First-principles data

cubic HfN (100)/C15 NdMg$_2$ (100)
functional: r²SCAN+rVV10
work of interfacial separation: 1.96 J m-2
shortest interatomic distance across the interface: 2.32 angstrom
contact potential difference (CPD): -1.09 eV

hexagonal GaMo$_4$GeC$_2$ in P$\bar{6}$m2, No. 187
functional: r²SCAN
mean Mo Bader volume: 13.5 Å3
mean Ga Bader volume: 16.8 Å3
mean Ge Bader volume: 17.0 Å3
mean C Bader volume: 9.3 Å3

a-S$_{0.83}$Se$_{0.09}$As$_{0.08}$
functional: r²SCAN with HSE06's shift
remark: a learned potential made the glass; this method failed a lab check: Tauc gap, between like materials
calculated Tauc optical gap: 2.197 eV

triclinic Nb$_4$Ta$_4$Mn$_4$MgO$_{24}$ in P1, No. 1
functional: HSE06
largest sphere-integrated Mn moment magnitude: 4.24 μ_B

orthorhombic Al$_2$RhLi in Cmme, No. 67
functional: r²SCAN
mean atomic volume: 13.6 A^3/atom
lab value: Al2RhLi (Fm-3m): volume 13.35 Å³/atom (diffraction)

monoclinic Sn$_3$Sc$_2$Sb$_2$S$_{12}$ in C2/m, No. 12
functional: HSE06+D3
calculated E$_g$ (direct): 0.58 eV
calculated E$_g$ (with SOC): 0.52 eV
crystal density: 3.91 g/cc
energy relative to the most stable decomposition products: 65 meV per atom

tetragonal Ni$_{12}$VSi$_3$ in P4/mmm, No. 123
functional: r²SCAN
mean atomic volume: 10.5 A^3/atom

geikielite (MgTiO3) in R-3, Ni on Mg's site
functional: r²SCAN with HSE06 band edges
remark: further charges may be stable
zero-phonon transition energy for electron capture by the q = +1 defect: 3.66 eV
lattice relaxation energy for electron capture by the +1 charge state: 0.93 eV
average vibrational quantum for electron capture by a centre of charge +1: 73 meV
lower limit of the Huang-Rhys parameter for electron capture at q = +1: 12.7
classical nonradiative multiphonon (NMP) barrier for electron capture in charge state +1: 2.00 eV
peak emission energy E$_{em}$ for electron capture at charge +1 (if radiative): 2.73 eV